1. Cs2BiAsO4 (C2), on the lattice of Cs2BiSbO4: PBEsol calculated band gap 2.0 eV
2. Bi2LiO6Sb (R3): DD-r2SCANH with spin-orbit coupling calculated band gap 4.4 eV
3. Ca3OSi (C2221): HSE06 calculated band gap 1.0 eV [experimental value: Ca3OSi (Pnma): band gap 0.87 eV (powder, diffuse reflectance)]
4. CLiNaO3 (P1): DD-r2SCANH calculated band gap 9.6 eV
5. AgAuCd2 (Fm-3m): PBEsol calculated band gap 0.0 eV
6. PtSeS (P3m1): r²SCAN calculated band gap 0.8 eV
7. CoZrCl7 (C2/m): r2SCAN+rVV10 calculated band gap 1.8 eV
8. CdClI2Tl (Pmc21): HSE06 calculated band gap 2.1 eV
9. zinc-blende AlP (F-43m): HSE06 calculated band gap 2.3 eV [experimental value: band gap 2.45 eV (300 K)]
10. O4TcV (Pc): r2SCAN+U calculated band gap 0.7 eV
11. ScY2GaN4 (R-3m): PBEsol calculated band gap 0.5 eV
12. BF6Na3 (C2/m): r²SCAN calculated band gap 6.9 eV
13. In (I4/mmm), at 4 GPa: r2SCAN+rVV10 calculated band gap 0.0 eV [experimental value: In (I4/mmm) at ambient pressure: band gap 0 eV (a metal, no gap)]
14. ordered Cs0.75K0.25Pb (P-4n2): HSE06 calculated band gap 0.8 eV
15. MgSnP2 (P41212): HSE06 calculated band gap 1.9 eV
16. Ge4MgNa2Sn (I-42d): r²SCAN calculated band gap 0.7 eV
17. AlAs2GaIn4Sb4 (Cm): PBE+D3(BJ) calculated band gap 0.0 eV
18. HgSe4Tl2 (I-4): HSE06 calculated band gap 0.6 eV
19. BaBr6Sr2 (I4/mmm): r2SCAN+rVV10 calculated band gap 4.7 eV
20. FLuS (P4/nmm): HSE06 calculated band gap 2.3 eV
21. Ag2GeS3 (Cmc21): DD-r2SCANH with spin-orbit coupling calculated band gap 1.8 eV [experimental value: optical gap 2.04 eV (extrapolated as for an indirect gap, at an unstated temperature, by diffuse reflectance, on a polycrystalline sample)]
22. AlO4P (I-4), under 8 GPa pressure: HSE06@PBE calculated band gap 8.2 eV [experimental value: AlO4P (phase not stated) at ambient pressure: optical gap 8.1 eV]
23. Bi2GeSe4 (R3m): r2SCAN+rVV10 calculated band gap 0.3 eV
24. KLaO6Zr2 (I-42m), (001)-plane biaxial strain: -2.4%: HSE06@PBE (remark: doubtful: the pseudopotential, basis or grid may have caused an error) calculated band gap 5.9 eV